r²SCAN predicts that Zn6YCa5 [#65] has an E above hull of 22 meV atom⁻¹, a crystal binding energy relative to isolated atoms of 2.21 eV atom⁻¹, a N(E_F) of 0.61 per eV per atom, a bare linear specific-heat coefficient γ_b of 17.3 mJ/(mol K²) and a ρ_calc of 3.93 g/cm³.

PET-OMat, harmonic, at constant volume, on a structure that the potential relaxed and DFT didn't predicts that MnGeBO5 [Pnnm] has a harmonic heat capacity at 298 K by a learned potential of 131.2 J/(mol K).

PBEsol+DMFT predicts that InVSe2 [P-6m2] has a coefficient of the T-linear term in the electronic heat capacity of 5.868 mJ/(mol K²).

PBEsol+DMFT gives RuO2 [P42/mnm] a coefficient of the T-linear term in the electronic heat capacity of 13.854 mJ/(mol K²). Experiment gives RuO2 (P42/mnm) a Sommerfeld coefficient of 5.13 mJ/(mol K²) (from 1.1 to 10 K, from the heat capacity, on a single crystal).

PBEsol+DMFT gives B2 GaCo (at 3 GPa) a coefficient of the T-linear term in the electronic heat capacity of 3.596 mJ/(mol K²).

r²SCAN predicts that platinum(IV) fluoride (PtF4) [#43] has a heat capacity at 50 K and constant volume of 21.5 J/(mol K), a heat capacity at 100 K and constant volume of 49.0 J/(mol K), a heat capacity at 200 K and constant volume of 82.0 J/(mol K), a heat capacity at 298 K and constant volume of 99.5 J/(mol K), a heat capacity at 600 K and constant volume of 117.0 J/(mol K) and a heat capacity at 1000 K and constant volume of 121.5 J/(mol K).

PBEsol+DMFT gives Heusler SnCo2Ti a coefficient of the T-linear term in the electronic heat capacity of 26.432 mJ/(mol K²).

r²SCAN gives IrScBa2O6 [#225] a heat capacity at 50 K and constant volume of 37 J/(mol K), a heat capacity at 100 K and constant volume of 95 J/(mol K), a heat capacity at 200 K and constant volume of 170 J/(mol K), a heat capacity at 298 K and constant volume of 205 J/(mol K), a heat capacity at 600 K and constant volume of 236 J/(mol K) and a heat capacity at 1000 K and constant volume of 244 J/(mol K).

r²SCAN, harmonic gives Si2ON2 [Cmc21] a high-to-low edge ratio of the lowest-lying vibrational band gap at the r2SCAN level (1 if no gap opens) of 1.16, a zero-point energy (r2SCAN) of 113.3 meV atom⁻¹ and a r2SCAN vibrational entropy at 298 K of 50.5 J/(mol K). Experimentally, it has a standard entropy of 45.35 J/(mol K) (sinoite, 298.15 K).

r²SCAN gives Sr4MgZn [P4/mmm] an E above hull of 25 meV atom⁻¹, a crystal binding energy relative to isolated atoms of 1.80 eV atom⁻¹, a N(E_F) of 0.92 per eV per atom, a bare linear specific-heat coefficient γ_b of 13.02 mJ/(mol K²) and a ρ_calc of 3.02 g/cm³.

r²SCAN predicts that RuBi2Ba3O9 [#165] has an E above hull of 20 meV atom⁻¹, a crystal binding energy relative to isolated atoms of 4.84 eV atom⁻¹, a N(E_F) of 0.13 per eV per atom, a bare linear specific-heat coefficient γ_b of 4.7 mJ/(mol K²), a ρ_calc of 7.58 g/cm³ and an energy of formation including the spin-orbit interaction of -1.944 eV atom⁻¹.

r²SCAN predicts that IrScAs [#189] has an E above hull of 25 meV atom⁻¹, a crystal binding energy relative to isolated atoms of 5.74 eV atom⁻¹, a N(E_F) of 0.53 per eV per atom, a bare linear specific-heat coefficient γ_b of 3.75 mJ/(mol K²), a ρ_calc of 10.53 g/cm³ and an energy of formation including the spin-orbit interaction of -1.057 eV atom⁻¹.

r²SCAN predicts that LaScPt2Al [I-4m2] has an E above hull of 65 meV atom⁻¹, a crystal binding energy relative to isolated atoms of 5.77 eV atom⁻¹, a N(E_F) of 0.83 per eV per atom, a bare linear specific-heat coefficient γ_b of 9.80 mJ/(mol K²), a ρ_calc of 9.43 g/cm³ and an energy of formation including the spin-orbit interaction of -1.173 eV atom⁻¹.

r²SCAN predicts that V5Ta [#194] has an E above hull of 65 meV atom⁻¹, a crystal binding energy relative to isolated atoms of 5.22 eV atom⁻¹, a N(E_F) of 1.11 per eV per atom, a bare linear specific-heat coefficient γ_b of 15.78 mJ/(mol K²), a ρ_calc of 8.45 g/cm³ and an energy of formation including the spin-orbit interaction of -0.006 eV atom⁻¹.

r²SCAN gives Al2AgY [#63] an E above hull of 48 meV atom⁻¹, a crystal binding energy relative to isolated atoms of 3.97 eV atom⁻¹, a N(E_F) of 0.39 per eV per atom, a bare linear specific-heat coefficient γ_b of 3.72 mJ/(mol K²) and a ρ_calc of 5.28 g/cm³.

r²SCAN gives GaRhCoTi [#216] an E above hull of 10 meV atom⁻¹, a crystal binding energy relative to isolated atoms of 5.14 eV atom⁻¹, a N(E_F) of 0.31 per eV per atom, a bare linear specific-heat coefficient γ_b of 2.96 mJ/(mol K²) and a ρ_calc of 8.71 g/cm³.

r²SCAN predicts that PtGeSe [#29] has a heat capacity at 50 K and constant volume of 17.4 J/(mol K), a heat capacity at 100 K and constant volume of 44.7 J/(mol K), a heat capacity at 200 K and constant volume of 64.8 J/(mol K), a heat capacity at 298 K and constant volume of 69.9 J/(mol K), a heat capacity at 600 K and constant volume of 73.5 J/(mol K) and a heat capacity at 1000 K and constant volume of 74.4 J/(mol K).

r²SCAN predicts that Au5Ca4Sr [#123] has an E above hull of 46 meV atom⁻¹, a crystal binding energy relative to isolated atoms of 3.52 eV atom⁻¹, a N(E_F) of 0.66 per eV per atom, a bare linear specific-heat coefficient γ_b of 15.5 mJ/(mol K²), a ρ_calc of 8.46 g/cm³ and an energy of formation including the spin-orbit interaction of -0.804 eV atom⁻¹.

PBEsol+DMFT predicts that AgRu [#221] has a coefficient of the T-linear term in the electronic heat capacity of 10.272 mJ/(mol K²).

r²SCAN predicts that Ru6VTa5 [#71] has an E above hull of 28 meV atom⁻¹, a crystal binding energy relative to isolated atoms of 7.24 eV atom⁻¹, a N(E_F) of 0.60 per eV per atom, a bare linear specific-heat coefficient γ_b of 16.8 mJ/(mol K²), a ρ_calc of 13.97 g/cm³ and an energy of formation including the spin-orbit interaction of -0.398 eV atom⁻¹.

r²SCAN+U gives MnCuAg2O4 [#10] a vibrational entropy S_vib at T = 50 K of 18.4 J/(mol K), a vibrational entropy S_vib at T = 100 K of 54.4 J/(mol K), a vibrational entropy S_vib at T = 200 K of 124.0 J/(mol K), a vibrational entropy S_vib at T = 298 K of 181.6 J/(mol K), a vibrational entropy S_vib at T = 600 K of 304.0 J/(mol K) and a vibrational entropy S_vib at T = 1000 K of 401.6 J/(mol K).

r²SCAN gives CoFeAs [#189] an E above hull of 201 meV atom⁻¹, a crystal binding energy relative to isolated atoms of 4.12 eV atom⁻¹, a N(E_F) of 0.28 per eV per atom, a bare linear specific-heat coefficient γ_b of 1.98 mJ/(mol K²) and a ρ_calc of 8.43 g/cm³.

r²SCAN predicts that CePdHg [P-62m] has an E above hull of 0.0 meV atom⁻¹, a crystal binding energy relative to isolated atoms of 3.56 eV atom⁻¹, a N(E_F) of 0.87 per eV per atom, a bare linear specific-heat coefficient γ_b of 6.18 mJ/(mol K²), a ρ_calc of 10.73 g/cm³ and an energy of formation including the spin-orbit interaction of -0.748 eV atom⁻¹.

PBEsol+DMFT predicts that a (001) film of YFe4Sn6 (about 9 Å thick (on the ordered crystal's own axes), with Ge for the outermost Sn) has a coefficient of the T-linear term in the electronic heat capacity of 153.3 mJ/(mol K²).

r²SCAN predicts that NiCo2Y [#166] has an E above hull of 32 meV atom⁻¹, a crystal binding energy relative to isolated atoms of 4.73 eV atom⁻¹, a N(E_F) of 0.50 per eV per atom, a bare linear specific-heat coefficient γ_b of 4.68 mJ/(mol K²) and a ρ_calc of 7.65 g/cm³.

PBEsol+DMFT gives B19 PtV a coefficient of the T-linear term in the electronic heat capacity of 6.556 mJ/(mol K²).

r²SCAN gives MnMg14Y [#38] an E above hull of 48 meV atom⁻¹, a crystal binding energy relative to isolated atoms of 1.94 eV atom⁻¹, a N(E_F) of 0.47 per eV per atom, a bare linear specific-heat coefficient γ_b of 17.6 mJ/(mol K²) and a ρ_calc of 2.19 g/cm³.

r²SCAN+rVV10 gives Ni2GeSe3 [#164] an E above hull of 86 meV atom⁻¹, a crystal binding energy relative to isolated atoms of 3.93 eV atom⁻¹, a N(E_F) of 0.33 per eV per atom, a bare linear specific-heat coefficient γ_b of 4.68 mJ/(mol K²) and a ρ_calc of 6.76 g/cm³.

r²SCAN gives SrGeV2O8 [#15] a heat capacity at 50 K and constant volume of 35 J/(mol K), a heat capacity at 100 K and constant volume of 91 J/(mol K), a heat capacity at 200 K and constant volume of 172 J/(mol K), a heat capacity at 298 K and constant volume of 216 J/(mol K), a heat capacity at 600 K and constant volume of 270 J/(mol K) and a heat capacity at 1000 K and constant volume of 288 J/(mol K).

r²SCAN+rVV10 predicts that TaHgSe2 [#187] has an E above hull of 57 meV atom⁻¹, a crystal binding energy relative to isolated atoms of 4.27 eV atom⁻¹, a N(E_F) of 0.52 per eV per atom, a bare linear specific-heat coefficient γ_b of 4.88 mJ/(mol K²), a ρ_calc of 8.88 g/cm³ and an energy of formation including the spin-orbit interaction of -0.631 eV atom⁻¹.

r²SCAN gives Ga9Fe2La [#191] an E above hull of 69 meV atom⁻¹, a crystal binding energy relative to isolated atoms of 3.46 eV atom⁻¹, a N(E_F) of 0.26 per eV per atom, a bare linear specific-heat coefficient γ_b of 7.3 mJ/(mol K²) and a ρ_calc of 7.08 g/cm³.

r²SCAN gives cubic Laves phase Pt2Pr (remark: 4f levels left out) an E above hull of 0.0 meV atom⁻¹, a N(E_F) of 0.26 per eV per atom, a bare linear specific-heat coefficient γ_b of 1.83 mJ/(mol K²), a ρ_calc of 14.93 g/cm³ and an energy of formation including the spin-orbit interaction of -1.082 eV atom⁻¹.